According to r²SCAN, NaLi2BO3 (space group P21/c, monoclinic) has a valence-band separation E_v1 − E_v2 of 0.00 eV.
According to r²SCAN, Sc5PtAu2 (space group Pbam) has an absorption cross section per unit volume of a small sphere in water from 400 to 700 nm of 19 μm²/μm³ and an absorption cross section per unit volume of a small sphere in water from 700 to 1350 nm of 6.1 μm²/μm³.
At the r²SCAN level, La6Ru2N (space group P21/c) shows a La 5d orbital occupancy per atom of 2.0, a mean energy of the filled lanthanum 5d states measured from the Fermi level of -1.74 eV, a La 4f orbital occupancy per atom of 0.2, a mean energy of the filled lanthanum 4f states measured from the Fermi level of -1.73 eV, a Ru 4d orbital occupancy per atom of 7.4 and a mean energy of the filled ruthenium 4d states measured from the Fermi level of -2.03 eV.
According to DFT-LDA, calcium thallium bromide (CaTl2Br4) (space group C2/m, monoclinic) has an electron band mass of 0.53 mₑ.
At the r2SCAN+rVV10 level, Ba(SCN)Cl·H2O (space group Pnma, orthorhombic) shows a depth of the monolayer conduction band minimum below the vacuum level of 1.28 eV, a vertical distance between the top and bottom atoms of a layer of 9.08 Å, a layer-to-layer distance in the crystal of 9.95 Å and a distance of closest approach between atoms of different layers of 2.38 Å.
According to r²SCAN, dicobalt phosphide (space group I4/mmm, tetragonal) has a cell volume per atom of 11.1 Å³/atom. As measured, Co2P (Pnma) has a volume of 10.92 Å³/atom (diffraction).
At the r2SCAN+rVV10 level, the Co2Si(001)/ZnCl2(110) interface (remark: this method failed a lab check: work of separation) shows a work of separation W_sep of 0.800 J m⁻².
According to r2SCAN + SOC, electrons in the conduction band of diselenium pentoxide (space group P21/c, monoclinic) has a peak thermoelectric power factor per relaxation time at 300 K of 23 ×10¹⁰ W/(m K² s), a peak thermoelectric power factor per relaxation time at 600 K of 48 ×10¹⁰ W/(m K² s) and a peak thermoelectric power factor per relaxation time at 900 K of 66 ×10¹⁰ W/(m K² s).